Calculated properties

Calculations on holes in ZnIn2Te2S2 (P1) with r2SCAN + spin-orbit coupling yield a (PF/τ)_max (300 K) of 5.9 ×10¹⁰ W/(m K² s), a (PF/τ)_max (600 K) of 16 ×10¹⁰ W/(m K² s) and a (PF/τ)_max (900 K) of 28 ×10¹⁰ W/(m K² s). Calculations on Cu7Au3Al4 (C2/m, monoclinic) with r2SCAN meta-GGA yield a volume per atom of 13.8 Å3/atom. Calculations on a Ta-on-Cu antisite in sulvanite-type Cu3TaS4 (P-43m, cubic) with HSE06 hybrid DFT yield a double donor level (+2/+1) above Ev of 0.08 eV, a double donor level (+2/+1) below Ec of 2.84 eV, a donor level (+1/0) above Ev of 1.21 eV, a donor level (+1/0) below Ec of 1.71 eV, an acceptor level (0/-1) above Ev of 2.55 eV and an acceptor level (0/-1) below Ec of 0.37 eV. With r2SCAN + spin-orbit coupling, we obtain for rhombohedral Bi2Se3 (R-3m, rhombohedral) (remark: The undoped crystal's own electrons and holes change the coefficient by 10 μV/K or more up to 10¹⁸ per cm³ at 300 K, up to 10¹⁹ at 600 K and up to 10²⁰ at 900 K, and the second set's often at heavier doping and lower temperature too. Those values, of which some even have their sign reversed, hang on the gap, and on giving electrons and holes the same relaxation time. r2SCAN usually makes a gap too narrow. HSE06 gives these bands a gap of 0.09 eV) a Seebeck coefficient S of the undoped material at room temperature of -67 μV/K. Calculations on Na2AmIO6 (R-3, rhombohedral) with r2SCAN meta-GGA yield a net magnetization of 0.60 μ_B/atom. With HSE06 hybrid DFT, we obtain for Ba2PtNi3 (R-3m) (-1% uniaxial strain along [0001]) a theoretical Eg of 0.00 eV. Calculations on GdIrH6 (R-3m, rhombohedral) with HSE06 hybrid DFT yield a theoretical smallest direct band-gap energy Eg,dir of 3.01 eV and a theoretical band gap with SOC of 2.64 eV. Calculations on Na3VO4·3H2O (R3) with r2SCAN meta-GGA yield a Pugh's ratio B/G of 1.79, a vl of 5.73 km/s, a transverse acoustic velocity of 3.24 km/s, an average speed of sound of 3.60 km/s, a θ_Debye of 510 K and a minimum lattice contribution to the thermal conductivity of 1.5 W m⁻¹ K⁻¹. Calculations on Sn2MnSe3S3 (Cm, monoclinic) (+1.5% isotropic strain within the (001) plane) with HISS yield a net magnetization of 0.33 μ_B/atom. Calculations on VMoP2 (Imm2, orthorhombic) with r2SCAN meta-GGA yield a dNN(V–P) of 2.40 angstrom and a dNN(Mo–P) of 2.44 angstrom. Calculations on a Mg interstitial in perovskite KMgF3 with HSE06 hybrid DFT (remark: further charges may be stable) yield a double donor level (+2/+1) above Ev of 7.34 eV, a double donor level (+2/+1) below Ec of 2.27 eV, a donor level (+1/0) above Ev of 8.36 eV and a donor level (+1/0) below Ec of 1.24 eV. With r2SCAN meta-GGA, we obtain for the (11-20) surface of Hf2Ta2CN3 (P-3m1, trigonal) (7.7 Å thick layer) a specific surface energy of 2.85 J m⁻². With r2SCAN+rVV10, we obtain for SrTeS3 (Pna21, orthorhombic) a zz component of the Sr electric-field-gradient tensor in its principal axis system of -2.73 ×10²¹ V/m², an asymmetry parameter η of the Sr EFG tensor of 0.95, a magnitude of the Sr quadrupole coupling constant of 20.1 MHz, a highest nuclear quadrupole resonance frequency of strontium of 3.10 MHz, a zz component of the Te electric-field-gradient tensor in its principal axis system of -30.3 ×10²¹ V/m² and an asymmetry parameter η of the Te EFG tensor of 0.08. With r2SCAN meta-GGA, we obtain for Ba2In2O5 (C2/m) an a-axis length of 11.83 angstrom, a lattice constant b of 4.346 angstrom, a cell length c of 6.357 angstrom, a volumetric mass density of 6.279 g/cc, a mean nearest-neighbor separation of 2.198 angstrom and an interaxial angle β in the conventional cell of 109.0 °. With HSE06 hybrid DFT, we obtain for a Zn–Si defect pair (Zn_Si–Si_i) in Si (remark: Zn_Si–Si_i(0) has rearranged away from the named sites; shallow levels aren't counted) a lowest stable q of 0 e. With r2SCAN meta-GGA, we obtain for ordered CaNi2Ge1.5Si0.5 (P-4m2, tetragonal) a Ni 3d electron count per atom (filled states) of 8.9, a DOS-weighted average of E − EF over occupied Ni 3d states of -2.14 eV, a Ge 4s electron count per atom (filled states) of 1.5, a DOS-weighted average of E − EF over occupied Ge 4s states of -9.05 eV, a Ge 4p electron count per atom (filled states) of 3.3 and a DOS-weighted average of E − EF over occupied Ge 4p states of -3.30 eV. With r2SCAN meta-GGA, we obtain for TiVMnFe (P4mm) an elastic stiffness constant C11 of 207 GPa, an elastic stiffness constant C12 of 45.3 GPa, an elastic stiffness constant C13 of 37.1 GPa, an elastic stiffness constant C33 of 152 GPa, an elastic stiffness constant C44 of 76.9 GPa and an elastic stiffness constant C66 of 71.9 GPa. With HSE06 hybrid DFT, we obtain for Cs2Ba2(CO3)3 (I213, cubic) a theoretical Eg of 6.25 eV. With r2SCANh, we obtain for CdAlBiTe (Pmn21, orthorhombic) a net magnetization of 0.00 μ_B/atom. With HSE06 + spin-orbit coupling, we obtain for Ca2Mg2As2O (I4/mmm, tetragonal) an a-axis Seebeck coefficient αa (undoped, T = 900 K) of -482 μV/K. Calculations on Eu3ZnNb2O9 (P-3m1, trigonal) with r2SCAN meta-GGA yield an E_form of -2.96 eV/atom. Calculations on mobile electrons in antifluorite K2PtCl6 with HSE06 + spin-orbit coupling yield a thermoelectric power at room temperature and a carrier density of 1e+18 cm⁻³ of -528 μV/K, a thermoelectric power at room temperature and a carrier density of 1e+19 cm⁻³ of -332 μV/K, a thermoelectric power at room temperature and a carrier density of 1e+20 cm⁻³ of -150 μV/K and a thermoelectric power at room temperature and a carrier density of 1e+21 cm⁻³ of -40 μV/K. Calculations on KBe2(BO3)F2 (R-3c) with r2SCAN meta-GGA yield a volume per atom of 11.6 Å3/atom. When it is measured, the volume is 11.77 Å³/atom (298 K, diffraction). Calculations on ordered AlP0.2Sb0.8 (R3m, rhombohedral) (P = 3 GPa) with LAK yield a volume per atom of 27.3 Å3/atom.